Measured properties

composition, source, cell volume V
"BiOCl (tetragonal, P4/nmm, Z = 2)", measured, "111.6 Å³, or 18.59 Å³ per atom"
"Y3Co4Ge13 (Y3Co4Ge13 type, Pm-3n, Z = 2)", measured, "674.3 Å³, or 16.86 Å³ per atom"
"KCl (sylvine, Fm-3m, 8 atoms per cell)", measured, "248.3 Å³, or 31.03 Å³ per atom"
"PBr3O (Pnma, Z = 4, diffraction)", measured, "582.6 Å³, or 29.13 Å³ per atom"
"CeNiB4 (I4/mmm, Z = 8, 298 K)", measured, "500.1 Å³, or 10.42 Å³ per atom"
"UOSe (PbFCl type, P4/nmm, Z = 2)", measured, "106.4 Å³, or 17.73 Å³ per atom"
"Na3PaF8 (I4/mmm, Z = 2)", measured, "331 Å³, or 13.79 Å³ per atom"
"PuPb3 (AuCu3 type, Pm-3m, 4 atoms per cell, X-ray diffraction)", measured, "111.3 Å³, or 27.82 Å³ per atom"
"LiErS2 (R-3m, hexagonal axes, Z = 3)", measured, "243.3 Å³, or 20.27 Å³ per atom"
"GaSb (cubic, F-43m, 8 atoms per cell, 298 K)", measured, "226.3 Å³, or 28.29 Å³ per atom"
"ZnNMn3 (cubic, Pm-3m, Z = 1, 298 K)", measured, "59.32 Å³, or 11.86 Å³ per atom"
"Na2Se (antifluorite, Fm-3m, Z = 4)", measured, "315.7 Å³, or 26.31 Å³ per atom"
"UPTe (I4/mmm, 12 atoms per cell, powder, X-ray diffraction)", measured, "286.2 Å³, or 23.85 Å³ per atom"
"NH4ReO4 (H0_4 type, I41/a, 40 atoms per cell)", measured, "448.4 Å³, or 11.21 Å³ per atom"
"SrV3O7 (Pmmn, Z = 2, 225 K, diffraction)", measured, "295.4 Å³, or 13.43 Å³ per atom"
"KNO3 (calcite type (NaNO3 structure), hexagonal cell, R-3c, hexagonal axes, Z = 6, 608 K)", measured, "522.7 Å³, or 17.42 Å³ per atom"